First-principles data

formula  space group  system  theory  remark  highest optical phonon frequency at Γ [cm-1]  measured
Au3Ag2  C2/m  +2.4% biaxial strain in the (001) plane  DFT (PBEsol)  without LO-TO splitting  157  -
SnGaCuTe₄  No. 82  on the lattice of CuAlSnTe4  MACE-MPA-0 (machine-learned potential)  without LO-TO splitting  182  -
Nb₃C₂  No. 127  -  DFT (r2SCAN)  without LO-TO splitting  546  -
SrTe₂F₁₁  No. 72  -  DFT (r2SCAN)  has imaginary modes; without LO-TO splitting  654  -
Ti₂CN₄  No. 164  -  DFT (PBEsol)  without LO-TO splitting  2109  -
C₅H₄MgN₂O₅  No. 4  -  r2SCAN+rVV10  without LO-TO splitting  3532  -
In₂CuAg₃  No. 6  +2.25% shear strain between [001] and [010]  DFT (PBEsol)  without LO-TO splitting  181  -
CuLaO₂  No. 194  -  DFT (r2SCAN)  without LO-TO splitting  709  CuLaO2 (3-layer polytype, R-3m): highest zone-centre phonon = 652 cm⁻¹ (powder, Raman)